{"compound": "tin ditelluride (SnTe2)", "space_group": "No. 122", "method": "r²SCAN+rVV10", "cell volume per atom [Å^3/atom]": 37.6}
{"compound": "NiTeO4", "space_group": "No. 10", "method": "r²SCAN+U+rVV10", "cell volume per atom [Å^3/atom]": 11.9}
{"compound": "Zr2AuZn", "space_group": "No. 38", "method": "DFT-r2SCAN", "cell volume per atom [Å^3/atom]": 19.5}
{"compound": "Ag2Zn3O4", "space_group": "P1", "method": "DFT-r2SCAN", "cell volume per atom [Å^3/atom]": 13.3}
{"compound": "InNiSb", "space_group": "No. 216", "method": "OFR2", "cell volume per atom [Å^3/atom]": 19.8}
{"compound": "BaCu2Si", "space_group": "No. 194", "method": "DFT-r2SCAN", "cell volume per atom [Å^3/atom]": 21.2}
{"compound": "Zr2RuGa8", "space_group": "P4/mmm", "method": "DFT-r2SCAN", "cell volume per atom [Å^3/atom]": 16.9}
{"compound": "BaMnSO", "space_group": "No. 11", "system": "+2% biaxial strain in the (010) plane", "method": "PET-OMat-S (machine-learned potential)", "cell volume per atom [Å^3/atom]": 22.2}
{"compound": "W2TiSi2C5", "space_group": "No. 160", "system": "+2% uniaxial strain along [0001]", "method": "PET-MAD-S 1.6 (machine-learned potential)", "cell volume per atom [Å^3/atom]": 11.9}
{"compound": "CsCl-type cobalt monosilicide", "space_group": "No. 221", "system": "+1% uniaxial strain along [001]", "method": "PET-OMat-S (machine-learned potential)", "cell volume per atom [Å^3/atom]": 10.8}
{"compound": "BaMg2Sn2", "space_group": "No. 129", "method": "DFT-r2SCAN", "cell volume per atom [Å^3/atom]": 29.2}
{"compound": "Nowotny chimney-ladder Mn15Si26", "method": "DFT-PBEsol", "cell volume per atom [Å^3/atom]": 11.6, "experiment": "volume = 12.18 Å³/atom (diffraction)"}
{"compound": "Te3Se", "space_group": "No. 12", "method": "r²SCAN+rVV10", "cell volume per atom [Å^3/atom]": 29.6}
{"compound": "Ti2TcO6", "space_group": "P2/m", "method": "DFT-r2SCAN", "cell volume per atom [Å^3/atom]": 10.7}
{"compound": "SrCu2ZnGa", "space_group": "No. 44", "method": "DFT-r2SCAN", "cell volume per atom [Å^3/atom]": 18.8}
{"compound": "Sr4AlBi4", "space_group": "No. 137", "method": "r²SCAN+rVV10", "cell volume per atom [Å^3/atom]": 36.4}
{"compound": "graphite (carbon)", "space_group": "No. 194", "method": "DFT (LDA)", "cell volume per atom [Å^3/atom]": 8.5, "experiment": "volume = 8.82 Å³/atom (diffraction)"}
{"compound": "NiCu2Al3", "space_group": "No. 164", "method": "DFT-PBEsol", "cell volume per atom [Å^3/atom]": 12.4}
{"compound": "KNa2POS3", "space_group": "No. 8", "system": "+3% biaxial strain in the (001) plane", "method": "MACE-MPA-0 (machine-learned potential)", "cell volume per atom [Å^3/atom]": 22.6}
{"compound": "Ca2CuAs2", "space_group": "C2/m", "method": "DFT-r2SCAN", "cell volume per atom [Å^3/atom]": 22.1}
{"compound": "Sr3Cu11", "space_group": "No. 71", "method": "r²SCAN+rVV10", "cell volume per atom [Å^3/atom]": 17.7}
{"compound": "RuGaCl6", "space_group": "R-3", "method": "DFT-r2SCAN", "cell volume per atom [Å^3/atom]": 20.8}
{"compound": "HfTa3SiC2", "space_group": "Cmcm", "method": "DFT-HSE06", "cell volume per atom [Å^3/atom]": 13.8}
{"compound": "FeNiB", "space_group": "No. 62", "method": "DFT-r2SCAN", "cell volume per atom [Å^3/atom]": 9.0}